| Compound | Symmetry | Case | Theory | Remark | Result | lab value |
|---|---|---|---|---|---|---|
| ZrNiZn11 | C2/m | - | DFT-r2SCAN | - | per-atom electron population of the occupied Zr(4d) states 3.8; zirconium 4d band centre (filled states only, Fermi level at zero) -1.86 eV; per-atom electron population of the occupied Ni(3d) states 9.1; nickel 3d band centre (filled states only, Fermi level at zero) -1.79 eV; per-atom electron population of the occupied Zn(3d) states 10; zinc 3d band centre (filled states only, Fermi level at zero) -7.74 eV | - |
| film of Ba3P4(110) (Fdd2) on As2Se3(010) (P21/c) | - | - | r²SCAN+rVV10 with HSE06 band edges | - | valence band step from As2Se3 to Ba3P4 0.698 eV; conduction band step from As2Se3 to Ba3P4 -0.196 eV | - |
| RbCl2F | P4/mmm | - | LAK | - | volume per atom 26.4 Å³ per atom | - |
| SrBaAs2 | P-62m, #189 | at 300 K | r²SCAN+rVV10 | - | a-axis lattice thermal conductivity of a single 100 nm grain 2.1 W m⁻¹ K⁻¹; κL along b in a single 100 nm grain 2.1 W m⁻¹ K⁻¹; κL along c in a single 100 nm grain 2.5 W m⁻¹ K⁻¹ | - |
| Ga2InCsI8 | R-3, #148 | - | r²SCAN+rVV10 | - | volume per atom 43.1 Å³ per atom | - |
| Na2AgPbF6 | R3 | - | DFT-r2SCAN | - | CIE L* 12; redness (a*) 5; yellowness (b*) -20; CIE 1976 a,b chroma 20 | - |
| IrNi3Ge4 | Pm, #6 | - | DFT-r2SCAN | - | ⟨ε2^inter⟩ (800–2500 nm) 30 | - |
| DyBrF2 | R-3m | (0001) surface | r²SCAN+rVV10 | - | surface energy γ 0.11 J m⁻² | - |
| SnGe7Te8 | R3m, #160 | - | DFT-HSE06 | - | calculated energy gap including spin-orbit interaction 0.51 eV | - |
| Cs2N3Cl | P4/mbm, #127 | - | r²SCAN+rVV10 | - | magnitude of CQ(Cl) 0.370 MHz; highest nuclear quadrupole resonance frequency of chlorine 0.185 MHz | - |
| monoclinic BiBaO3 | C2/m, #12 | O vacancy (VO), site 8j at 0.04 0.26 0.3, in the growth that favours it most | r²SCAN with HSE06 band edges | further charges may be stable | formation energy ΔEf with the Fermi level at the center of the bandgap 0.09 eV | - |
| ZrPbSr2O6 | P21/c, #14 | at 600 K | DFT-r2SCAN | - | frequency at which the normalised accumulated lattice thermal conductivity reaches 50% 52 1/cm; frequency at which the normalised accumulated lattice thermal conductivity reaches 90% 227 1/cm | - |
| NaSnAsO7C | P21, #4 | - | DFT-r2SCAN | - | E_hull 56 meV atom⁻¹; E_coh 4.74 eV/atom; theoretical density 3.57 g/cm3; SOC-corrected formation energy -1.586 eV/atom | - |
| IrSF | P3m1, #156 | - | HSE06+D3 | - | calculated band-gap energy 2.47 eV | - |
| Ir6FeMn | P4/mmm, #123 | - | DFT-r2SCAN | - | unscreened Drude plasma energy 5.41 eV; smallest principal Drude plasma energy ħω_p 4.99 eV; plasmonic figure of merit −ε′/ε″ at 633 nm 0.38; solar absorptivity of the opaque material 26 %; fraction of daylight transmitted by a 10-nm-thick film 10 %; width of the energy range where the principal components of Re ε differ in sign 0.00 eV | - |
| In6Cs2Ge3Te14 | P-3m1, #164 | - | r²SCAN+rVV10 | - | volume per atom 37.7 Å³ per atom | volume = 37.08 Å³/atom (293 K, diffraction) |
| Ca2SrBaTe4 | P2/m, #10 | - | r²SCAN+rVV10 | - | E(VB) − E(VB−1) 0.01 eV | - |
| Pu3AgRb4S8 | R-3m, #166 | - | r²SCAN+rVV10 | - | Pu-site μ_spin magnitude (incl. SOC) 4.08 μ_B; spin contribution to the total magnetic moment with SOC 12.54 μB per formula unit | - |
| PdB2O4 | I-42d, #122 | p-type carriers | HSE06+SOC | - | maximum power factor divided by relaxation time at room temperature 8.4 ×10¹⁰ W/(m K² s); maximum power factor divided by relaxation time at 600 K 10 ×10¹⁰ W/(m K² s); maximum power factor divided by relaxation time at 900 K 10 ×10¹⁰ W/(m K² s) | - |
| La7Rh4Ir | Cm | - | DFT-r2SCAN | - | shear elastic modulus 17.2 GPa; Young modulus 47.1 GPa; negative ratio of transverse to axial strain 0.37; theoretical density 7.83 g/cm3; incompressibility K 58.8 GPa; universal anisotropy index (5G_V/GR + KV/KR − 6) 1.4 | - |
| GaZnTi | P-6m2, #187 | - | DFT-r2SCAN | - | shear elastic modulus 87.4 GPa; Young modulus 212 GPa; negative ratio of transverse to axial strain 0.21; theoretical density 6.73 g/cm3; incompressibility K 123 GPa; universal anisotropy index (5G_V/GR + KV/KR − 6) 0.05 | - |
| Ba3FeSn2O9 | P-3m1 | +0.8% uniaxial strain along [11-20] | optPBE-vdW | - | density of states within about 0.4 eV of the Fermi energy 0.149 states/eV per atom; spin polarisation of the electronic states near the Fermi level 32.38 %; largest single-site spin moment (m_max) 3.199 μ_B; E_strained − E_unstrained 0.408 meV atom⁻¹; axial stress under uniaxial loading (tensile positive) 1.368 GPa | - |
| NH4AgWS4 | I-4 | - | r²SCAN+rVV10 | - | E_hull 28 meV atom⁻¹; E_coh 3.89 eV/atom; theoretical density 3.98 g/cm3; SOC-corrected formation energy -0.431 eV/atom | - |
| SnCu6O3 | R-3, #148 | (11-20) facet | DFT-r2SCAN | - | surface energy γ 1.11 J m⁻² | - |
| ZnNi9Ti2 | P4/mmm, #123 | - | DFT-r2SCAN | - | width of the energy range where the principal components of Re ε differ in sign 0.00 eV; ⟨ε2^inter⟩ (800–2500 nm) 44 | - |
| SrSnTeO6 | P-31c | - | DFT-r2SCAN | - | main component Vzz of the EFG tensor at Sr -3.56 ×10²¹ V/m²; ηQ(Sr) 0.00; magnitude of CQ(Sr) 26.2 MHz; highest nuclear quadrupole resonance frequency of strontium 4.37 MHz; main component Vzz of the EFG tensor at Sn 5.89 ×10²¹ V/m²; ηQ(Sn) 0.00 | - |
| Cs2TeI6 | Fm-3m, #225 | - | r²SCAN+rVV10 | without LO-TO splitting | maximum zone-center phonon frequency (no LO-TO splitting) 160 1/cm | - |
| Cr3P4O14 | P-1, #2 | - | r²SCAN+U | - | volume per atom 11.6 Å³ per atom | - |
| vertical BiOI/Mo0.5W0.5Se2 heterostructure of monolayers | - | - | r²SCAN+rVV10 with HSE06 band edges | - | conduction band step from Mo0.5W0.5Se2 to BiOI -1.117 eV | - |
| SnLiBr3 | - | neutral Li vacancy (VLi) in a sheet, 20-atom cell | r²SCAN+D3(BJ) | - | net μ_spin per cell 0.965 μ_B; largest single-site spin moment (m_max) 0.231 μ_B | - |
| TaVO4 | P21/c | at 600 K | r²SCAN+U | - | median mean free path Λ of thermal energy carriers 8.4 nm; κ-weighted median phonon speed 3.2 km s⁻¹; median phonon lifetime (heat-carrying modes) 2.5 ps | - |
| P-6m2 ZrTe(10-10) on I-42d CuInS2(110) | - | - | r²SCAN+rVV10 | this method failed a lab check: work of separation | ideal work of separation (W_sep) 0.36 J m⁻² | - |